At the r2SCAN+rVV10 with HSE06 band edges level, the point defect Cr_Cd in HgCd2Te2Se (Cmc2_1) shows a transition level above valence band (+1/0) of 0.40 eV and a transition level below conduction band (+1/0) of 0.61 eV.
At the PBEsol+D3 level, NaSrSb (F-43m) shows a lowest optical phonon at the zone centre (negative if imaginary) of 130.0 cm⁻¹.
In the lab, EuIrGe3 (I4mm) shows a bulk modulus of 100 GPa (powder, 295 K, synchrotron XRD to 38 GPa in neon). According to B3LYP, EuIrGe3 (I4mm) has a bulk modulus of 82 GPa.
At the r2SCAN+U level, Ca6MoO8 (I4/mmm) shows a mean on site force constant (Ca) of 149 N/m, a mean on site force constant (Mo) of 411 N/m and a mean on site force constant (O) of 148 N/m.